Computed values

S5Sn4 (C2/m) (start: HSE06) was studied in GW (G0W0@HSE06), where its calculated bandgap equals 1.5 eV. Within r²SCAN, Pt2SbS4 (I41/a) is found to have a principal EFG component V_zz at the Sb site of 13.0 ×10²¹ V/m², an EFG asymmetry (Sb) of 0.00, a magnitude of C_Q(Sb) of 171 MHz, a maximum antimony nuclear quadrupole resonance (NQR) frequency of 51.3 MHz, a principal EFG component V_zz at the S site of -3.14 ×10²¹ V/m² and an EFG asymmetry (S) of 0.95. EuPSe3 (P21/c) was studied in r2SCAN+rVV10, where its energy separation to the next valence band of the same spin equals 0.00 eV and its E_VBM − E_VBM(opposite spin) equals 1.96 eV. Within HSE, La2Zr2O7 (lanthanum zirconium oxide) (Fd-3m) is found to have a formation energy of -3.7 eV/atom. Measurements on it find a formation enthalpy of -4102 kJ/mol, or -3.865 eV/atom (powder, 298 K, high-temperature oxide melt drop solution calorimetry). FeNi5 (C2/m) was studied in r2SCAN + SOC, where its spin magnetization equals 1.16 T. BeGeP2 (I-42d) was studied in r²SCAN, where its Be-projected ⟨ω_ph⟩ equals 512 cm^-1, its Ge-projected ⟨ω_ph⟩ equals 205 cm^-1 and its P-projected ⟨ω_ph⟩ equals 319 cm^-1. Within HSE, AsGaInN (Pmm2) is found to have a DOS near E_F (about ±0.4 eV) of 0.077 states/eV per atom. Ba3P2S8 (P21/c) was studied in r2SCAN+rVV10, where its ∂E_g/∂p equals -91.6 meV/GPa, its calculated volume deformation potential of the band gap a_V equals 3.33 eV, its calculated derivative of the smallest direct gap with respect to ln V equals 3.33 eV and its bulk modulus equals 36.3 GPa. Within r2SCAN+rVV10 shifted to the HSE06 gap, AlTe (aluminium monotelluride) (P63/mmc) is found to have a n(E ⊥ c) at 589 nm of 3.10 and a refractive index along the c axis at 589 nm of 2.89. Within r²SCAN, Pd17Se15 (Pm-3m) (at 300 K) is found to have a phonon frequency at which cumulative κ_lat reaches 50% of the total of 26 cm^-1 and a phonon frequency at which cumulative κ_lat reaches 90% of the total of 88 cm^-1. Within HSE06+D3(BJ), CuS4Sb (C2/c) is found to have a m_e* of 0.61 mₑ. Within r²SCAN, NaAlP2S6 (Fdd2) (remark: signs depend on the cell's orientation) is found to have a purely electronic Pockels coefficient r13 of 0.76 pm/V, a purely electronic Pockels coefficient r33 of -0.64 pm/V, a purely electronic Pockels coefficient r23 of -0.17 pm/V, a purely electronic Pockels coefficient r51 of 0.56 pm/V and a purely electronic Pockels coefficient r42 of -0.14 pm/V. Ba2NSnSr (P4/mmm) was studied in r2SCAN + SOC, where its magnetocrystalline anisotropy coefficient equals 0.24 MJ/m³, its magnetic anisotropy energy (MAE) equals 0.12 meV per magnetic atom and its spin magnetization equals 0.06 T. Within r2SCAN+rVV10, PdSn2Cl6 (P21/c) is found to have a ⟨V_Bader⟩(Pd) of 17.3 Å^3, a ⟨V_Bader⟩(Sn) of 22.2 Å^3 and a ⟨V_Bader⟩(Cl) of 27.3 Å^3. Within r²SCAN, AgAu8Ge2 (C2/m) is found to have an orbital-resolved DOS at E_F for Ag 4d (eV⁻¹ per Ag atom) of 0.045, an orbital-resolved DOS at E_F for Au 5d (eV⁻¹ per Au atom) of 0.095, an orbital-resolved DOS at E_F for Ge 4s (eV⁻¹ per Ge atom) of 0.070 and an orbital-resolved DOS at E_F for Ge 4p (eV⁻¹ per Ge atom) of 0.50. Within r2SCAN+rVV10, AlGaS4Zn (I-4) (-1.2% isotropic strain within the (001) plane) (remark: doubtful) is found to have a m_h* (harmonic average over directions) of 0.545 mₑ. AlCe3S7V (P63) (T = 300 K) was studied in r²SCAN, where its third-order anharmonic force in classically sampled thermal configurations as a percent of the harmonic force equals 18, its percentage share of four-phonon interactions in the scattering of heat-conducting phonons equals 4 and its percent of lattice heat conduction due to interband phonon tunneling equals 11. Within r2SCAN + SOC, holes in Ba2SiP2 (P21/c) (remark: The undoped crystal's own electrons and holes change the coefficient by 10 μV/K or more up to 10¹⁸ per cm³ at 600 K and up to 10¹⁹ at 900 K, and the second set's often at heavier doping and lower temperature too. Those values, of which some even have their sign reversed, hang on the gap, and on giving electrons and holes the same relaxation time. r2SCAN usually makes a gap too narrow. HSE06 gives these bands a gap of 0.80 eV) is found to have a max. power factor/τ (T = 300 K) of 4.3 ×10¹⁰ W/(m K² s), a max. power factor/τ (T = 600 K) of 11 ×10¹⁰ W/(m K² s) and a max. power factor/τ (T = 900 K) of 16 ×10¹⁰ W/(m K² s). Within r²SCAN, GeSn3W2 (Cm) is found to have a DOS near E_F (about ±0.2 eV) of 0.213 states/eV per atom. SnGe8Pb3 (Pmm2) (at 0.5 GPa) was studied in HLE17, where its DOS near E_F (about ±0.4 eV) equals 0.143 states/eV per atom. The (212) surface of HfZnAl2 (P4/mmm) was studied in r²SCAN, where its surface energy per unit area equals 1.8 J/m^2. K2ScIO6 (R-3m) was studied in r2SCAN shifted to the HSE06 gap, where its refractive index in the long-wavelength limit equals 1.80, its electronic dielectric constant equals 3.24, its refractive index at a wavelength of 589 nm equals 1.83, its long-wavelength Δn equals 0.052, its double refraction for 589 nm light equals 0.058 and its ν_d equals 39. Ir4RhTa5 (P4/mmm) was studied in r²SCAN, where its DOS at E_F with SOC equals 0.71 per eV per atom and its cohesion energy calculated with SO coupling equals 7.46 eV/atom. Within r²SCAN, GeInTi6 (Amm2) is found to have a magnetization M of 0.0 μB/atom. Within r²SCAN, In2SSe (P4/mmm) ((1,1) superlattice) is found to have a calculated bandgap of 0.0 eV. O_i in Ta2O5 (ditantalum pentoxide) (Cm) (in the growth environment that most promotes this defect) was studied in r2SCAN with HSE06 band edges (remark: further charges may be stable), where its formation energy at the VBM for charge state +1 equals 0.83 eV, its formation energy at the VBM for charge state 0 equals 2.65 eV and its formation energy at the VBM for charge state -2 equals 4.90 eV. Within HSE06 + SOC, Ba5Hf4S13 (I4/mmm) is found to have an intrinsic Seebeck coefficient at 900 K of -552 uV/K. In2AsP (P-4m2) was studied in r2SCAN+rVV10, where its E above hull equals 5 meV atom⁻¹, its E_coh equals 3.33 eV/atom and its theoretical density equals 5.20 g/cc. Within r2SCAN with HSE06's shift, a-Si46Te54 (remark: a learned potential made the glass) is found to have a refractive index (1550 nm) of 3.135. β-Cd2ClH3O3 was studied in r²SCAN, where its average volume per atom equals 14 Å3/atom. Measurements on it find a volume of 13.99 Å³/atom (diffraction). Y2CBr2 (R-3m) was studied in PET-OMat-S+D3(BJ) (machine-learned potential), where its formation energy equals -1.5 eV/atom. Within r²SCAN, Au2Ga3 (P-3m1) is found to have a 450 nm reflectance of 79 %, a 550 nm reflectance of 79 %, a 633 nm reflectance of 82 % and a 650 nm reflectance of 82 %.